First-principles data

optPBE-vdW run on Mg1 O1 finished: Poisson's ratio (Voigt–Reuss–Hill average) = 0.183, longitudinal wave speed cL in a polycrystal = 9.575 km/s, transverse sound velocity vt of the polycrystalline aggregate = 5.965 km/s, ΘD (elastic) = 922.0 K; vs lab value: Poisson's ratio 0.18 (cubic), longitudinal speed of sound 9.661 km/s, transverse speed of sound 5.963 km/s (polycrystal, 308 K, ultrasonic interferometry), Debye temperature 945 K (300 K, from elastic constants)
DFT-PBEsol run on cubic Laves phase LaAl2 [Fd-3m] finished: Poisson's ratio (Voigt–Reuss–Hill average) = 0.225, longitudinal wave speed cL in a polycrystal = 5.271 km/s, transverse sound velocity vt of the polycrystalline aggregate = 3.142 km/s, ΘD (elastic) = 370.6 K; vs lab value: Debye temperature 374 K (cubic Laves)